Computed values

compound, symmetry, system, measured, method, remark, result
Mn2RhO6, "C2/m, No. 12", element: H, -, r²SCAN+U, -, H insertion capacity 87 mAh/g; strain ε_max after filling with H 2.0 %
CsNbPo3, "P63/mmc, No. 194", -, -, r²SCAN+rVV10, -, net spin moment 0.00 μ_B/atom
Mg4H5F3, "Imm2, No. 44", -, -, PBEsol, -, volume 10.4 Å³ per atom
Pt3Ga, I4/mcm, -, "Pt3Ga (Pm-3m): formation enthalpy -165 kJ/mol (powder, direct synthesis calorimetry at 1373 K)", r2SCAN, -, ΔH_f -0.48 eV per atom
ordered In0.75Al0.25P, "Cm, No. 8", -, -, PBEsol, doubtful: it includes the strain energy of another functional's geometry, ΔH_f -0.28 eV per atom
rock-salt NaBr, Fm-3m, at 2 GPa, "NaBr (Fm-3m): highest zone-centre phonon 135 cm⁻¹ (film, far-infrared transmission)", rSCAN, without LO-TO splitting, maximum zone-center phonon frequency (no LO-TO splitting) 169 cm-1
thallium chloride, "Fm-3m, No. 225", in the CsCl lattice, unstrained TlCl (Pm-3m): smallest direct gap 3.42 eV, PBE0, -, calculated min. direct gap 4.431 eV
Mg2Ru3TaO12, "I41md, No. 109", -, -, r2SCAN, -, net spin moment 0.17 μ_B/atom
Mn4W3O13, "P-43m, No. 215", -, -, PBE, -, net spin moment 0.00 μ_B/atom
Li2NiFeO4, P2/c, -, -, r²SCAN+U, -, net spin moment 0.50 μ_B/atom
"Zr on nitride planes Al·Al·Al·Al·Al·Al·Al·Al·Al·Ga on GaN at +0.5% strain, In in channel plane 4", -, -, -, PBE, planes in order from the GaN, sheet carrier density n_s 27.3 10¹²/cm²; average potential barrier height 1.59 eV; minimum nitride-plane buckling 0.57 Å; depth of the channel electron gas 7.78 Å; subband splitting ΔE 0.964 eV
HfNbC2, R-3m, -, -, LDA, doubtful: it includes the strain energy of another functional's geometry, ΔH_f -0.86 eV per atom
TiNiSi2, P4/mmm, -, -, PET-OMat-S (machine-learned potential), -, elastic stiffness c44 60.49 GPa
CaMgP2Se6, "Pc, No. 7", -, -, "a learned potential, quasi-harmonic to first order, on a structure that the potential relaxed and DFT didn't", -, "α_L (directional avg., 300 K, ML potential) 16.7 ×10⁻⁶ K⁻¹; average coefficient of linear thermal expansion between 300 and 1000 K from a machine-learned interatomic potential 17.2 ×10⁻⁶ K⁻¹; MLIP-predicted mode-averaged Gruneisen parameter at room temperature 1.20; thermal pressure coefficient at room temperature from a machine-learning potential 1.92 MPa/K"
rhombohedral lithium niobate, "R3c, No. 161", "(11-20) surface plane, 5.1 Å thick film", LiNbO3 (R3c): surface electron affinity 1.5 eV, PBE0@PBE, -, surface electron affinity 1.68 eV
zinc-blende aluminum phosphide, "F-43m, No. 216", strained +0.75% in shear between [001] and [110], unstrained AlP (F-43m): smallest direct gap 3.6 eV (298 K), PBE+D4, -, calculated min. direct gap 3.317 eV